The atomic electron affinity of Cd is not positive, as its atom forms no stable anion. In has an atomic electron affinity of 0.38 eV.